First-principles data

With TASK, we obtain for Mn3FeAl4 [P4/mmm] a mean density of states in a window of roughly ±0.2 eV centred on EF of 0.644 states/eV per atom, a spin polarisation in the vicinity of the Fermi level of -57.12 % and a largest atomic spin magnetic moment of 3.316 μB.

Measurements on YCl3 (C2/m) find a volume of 31.05 Å³/atom (diffraction). With r2SCAN, we obtain for YCl3 [C2/m] a V/N of 31.9 Å3/atom.

With r2SCAN, we obtain for SrEuCdO2Cl2 [Cm] a dNN(Cd–O) of 2.03 Å, a dNN(Eu–O) of 2.36 Å, a dNN(Sr–O) of 2.39 Å and a dNN(Cd–Cl) of 3.02 Å.

Calculations on P vacancy in chalcopyrite CdGeP2 [I-42d] with DD-RSH-CAM yield an ε(0/+) − Ev of 0.54 eV, a donor ionization energy (0/+) of 1.17 eV, an acceptor ionization energy (-/0) of 0.73 eV and an Ec − ε(-/0) of 0.98 eV.

Calculations on ScZn2In [Ama2] with r2SCAN yield a DOS at the Fermi level of 0.36 per eV per atom.

Calculations on Ga3Al2N4As [Cm] with SevenNet-l3i5 (machine-learned potential) yield a lowest ω_opt(Γ) (< 0 if imaginary) of 87.70 cm⁻¹.

Calculations on K2Pd3Te4(001) surface [Fmmm] (13.5 Å thick layer) with HISS yield a surface ionisation energy of 4.12 eV.

With PBEsol, we obtain for Pt4Ni3Sn [I4/mmm] (magnetic ordering: ferromagnetic) a net spin moment of 0.23 Bohr magnetons per atom.

With r2SCAN, we obtain for Sr3Mg7Sn4 [C2/m] (remark: metallic, and in good metals electrons carry most of the heat) a bulk modulus divided by modulus of rigidity of 1.37, a longitudinal elastic wave velocity (vl) of 4.48 km/s, a transverse wave speed cT of 2.73 km/s, an average sound speed v_avg of 3.01 km/s, a θ_Debye of 297 K and a minimum phonon thermal conductivity of 0.61 W m⁻¹ K⁻¹.

With r2SCAN + SOC, we obtain for Sr2Al3O6F [P-1] a r²SCAN energy gap with spin-orbit interaction of 5.16 eV.

Calculations on the cubic YPd3 (100)/trigonal CaZn2P2 (0001) interface with r2SCAN+rVV10 (remark: this method failed a lab check: work of separation) yield a work per unit area to separate the interface into two free surfaces of 2.10 J m-2.

With r2SCAN, we obtain for Ca2Pd5Pt5 [Pmmm] a palladium 4d occupation number per atom of 9.3, a barycentre of the filled part of the Pd 4d band referenced to the Fermi energy of -2.73 eV, a platinum 5d occupation number per atom of 9.0 and a barycentre of the filled part of the Pt 5d band referenced to the Fermi energy of -3.16 eV.